Q: What does PET-OMAD-S (machine-learned potential) give for CsCl-type ruthenium monosilicide (RuSi)?
A: The average linear thermal expansion coefficient at 300 K is 9.670 ppm/K, the thermodynamic Grüneisen parameter γth at 300 K is 2.418, the constant-pressure heat capacity (Cp) at 300 K is 45.32 J/(mol K) and the S at 298.15 K is 49.92 J/(mol K).

Q: What does a learned potential, quasi-harmonic to first order, at constant pressure, on a structure that the potential relaxed and DFT didn't give for Ba5Rh6Sb6 in Im-3m?
A: The heat capacity at constant pressure at 300 K by a learned potential is 420 J/(mol K).

Measurements on NbFeSb (F-43m) find a linear thermal expansion coefficient of 8 10⁻⁶/K (powder, 300 to 1073 K, high-temperature XRD in He).
Task: estimate the PET-OMAD-S (machine-learned potential) result for niobium iron antimonide half-Heusler (NbFeSb).
Answer: average linear thermal expansion coefficient at 300 K 8.878 ppm/K, thermodynamic Grüneisen parameter γth at 300 K 1.887, constant-pressure heat capacity (Cp) at 300 K 70.11 J/(mol K) and S at 298.15 K 87.30 J/(mol K)

In experiments on LiF (Fm-3m), the linear thermal expansion coefficient is 37 10⁻⁶/K (273 to 373 K), the Grüneisen parameter is 1.65 (rock salt, low-temperature limit), the heat capacity is 41.6 J/(mol K) (298 K) and the standard entropy is 35.9 J/(mol K) (cubic, 298 K).
Q: What does DFT (PBEsol) give for lithium fluoride (LiF) in Fm-3m?
A: The average linear thermal expansion coefficient at 300 K is 32.41 ppm/K, the thermodynamic Grüneisen parameter γth at 300 K is 1.690, the constant-pressure heat capacity (Cp) at 300 K is 42.54 J/(mol K) and the S at 298.15 K is 35.60 J/(mol K).

Task: estimate the DFT (PBEsol) result for Au4Sc in I4/m.
Answer: min. optical phonon freq. at Γ (imag. as negative) 77.66 cm-1, average linear thermal expansion coefficient at 300 K 13.12 ppm/K, thermodynamic Grüneisen parameter γth at 300 K 2.629, constant-pressure heat capacity (Cp) at 300 K 125.45 J/(mol K) and S at 298.15 K 212.45 J/(mol K)

Q: What does PBEsol, harmonic give for HfGe in Cmcm (element: Ge)?
A: The upper bound over lower bound of the lowest phononic bandgap from DFT-PBEsol (taken as 1 without a gap) is 1.31, the zero-point vibrational energy calculated with PBEsol is 29.3 meV/atom, the vibrational entropy at 298 K (PBEsol) is 69.4 J/(mol K), the normalized first moment of the Ge partial phonon DOS (PBEsol) is 193 cm-1, the Ge-sublattice mean force constant with the PBEsol functional is 171 N/m and the PBEsol rms displacement of Ge along one axis at 0 K is 0.0373 Å.

Q: What does PBEsol, quasi-harmonic to first order, at constant pressure give for CaPdAs in P-6m2?
A: The PBEsol specific heat at constant pressure at 300 K is 73.5 J/(mol K).

Task: estimate the PET-OMAD-S (machine-learned potential) result for YTlS2 in R-3m.
Answer: min. optical phonon freq. at Γ (imag. as negative) 48.36 cm-1, average linear thermal expansion coefficient at 300 K 22.06 ppm/K, α⊥c(300 K) 8.116 ppm/K, αc at 300 K 49.93 ppm/K, thermodynamic Grüneisen parameter γth at 300 K 2.105 and constant-pressure heat capacity (Cp) at 300 K 98.52 J/(mol K)

Task: estimate the DFT (PBEsol) result for PbSb2O6-type SrSb2O6 in P-31m.
Answer: min. optical phonon freq. at Γ (imag. as negative) 125.1 cm-1, average linear thermal expansion coefficient at 300 K 6.065 ppm/K, thermodynamic Grüneisen parameter γth at 300 K 0.746, constant-pressure heat capacity (Cp) at 300 K 169.29 J/(mol K) and S at 298.15 K 179.46 J/(mol K)

Task: estimate the a learned potential, harmonic, on a structure that the potential relaxed and DFT didn't result for Sn2Na2O3 in I213 (element: Na).
Answer: edge ratio ν_high/ν_low of the lowest-lying vibrational band gap predicted by an ML potential (1 for a gapless spectrum) 1.05, EZP (ML potential) 42.1 meV/atom, vibrational entropy at 298 K from a machine-learning potential 214.2 J/(mol K), Na-projected average phonon frequency ⟨ω⟩ (ML potential) 155 cm-1 and 1D u_rms (Na, 298 K, ML potential) 0.139 Å